DFT results

Crystal  Symmetry  Case  lab value  Method  Remark  Result
ScTi2InN  #123  -  -  DFT (r2SCAN)  -  ρ_calc 5.716 g/cc; mean distance to the closest neighbouring atom 2.297 angstrom; a 4.196 angstrom; lattice parameter c 4.447 angstrom; ⟨d⟩ from the Ti site to its 2 NNs 2.098 angstrom
amorphous Si0.66La0.22Al0.12O0.993N0.558  -  -  -  a learned potential  -  volumetric mass density 3.716 g/cc; total atomic number density 75.063 atoms/nm³; mean cationic coordination number 4.729
Mg2Cu  #70  -  -  DFT (r2SCAN)  -  ρ_calc 3.52 g/cc; formation energy with respect to competing phases -34 meV per atom; E_coh 2.54 eV/atom; DOS(EF) 0.28 per eV per atom
CuAlBr4  #112  -  -  r²SCAN+rVV10  -  ρ_calc 4.08 g/cc; formation energy with respect to competing phases -13 meV per atom; E_coh 3.26 eV/atom
Ta3W6Nb2Mo  #71  -  -  DFT (r2SCAN)  -  ρ_calc 16.09 g/cc; mean distance to the closest neighbouring atom 2.765 angstrom; a 4.525 angstrom; b lattice parameter 9.107 angstrom; lattice parameter c 9.655 angstrom; mean bond length at the Mo site for 8-fold coordination 2.761 angstrom
CrFeIrPt  Pmm2  2 + 2 superlattice  -  DFT (r2SCAN)  not the ground state  ρ_calc 14.57 g/cc; mean distance to the closest neighbouring atom 2.641 angstrom; a 4.420 angstrom; b lattice parameter 11.20 angstrom; lattice parameter c 4.562 angstrom; mean bond length at the Ir site for 12-fold coordination 2.706 angstrom
Pd5CdAs  #123  -  a = 3.976, c = 6.987 Å (powder XRD)  DFT (r2SCAN)  -  ρ_calc 10.58 g/cc; mean distance to the closest neighbouring atom 2.588 angstrom; a 4.005 angstrom; lattice parameter c 7.043 angstrom; ⟨d⟩ from the Cd site to its 12 NNs 2.850 angstrom
K2ZnS2  #72  -  -  DFT (r2SCAN)  -  ρ_calc 2.64 g/cc; formation energy with respect to competing phases -48 meV per atom; E_coh 3.09 eV/atom
Ga5P3Se3  #7  -  -  r²SCAN+rVV10  -  ρ_calc 4.64 g/cc; formation energy with respect to competing phases 3 meV per atom; E_coh 3.68 eV/atom
VTe2  #187  -  -  r²SCAN+rVV10  -  ρ_calc 6.52 g/cc; formation energy with respect to competing phases 138 meV per atom; E_coh 3.72 eV/atom; DOS(EF) 0.19 per eV per atom
amorphous Ge18Te36.1Se45.9  -  -  -  a learned potential  -  volumetric mass density 4.660 g/cc; total atomic number density 29.424 atoms/nm³; ⟨r⟩ 2.406
amorphous Si0.82Al0.18O1.319N0.394  -  -  -  r²SCAN+rVV10  a learned potential made the glass  density d 2.54 g/cc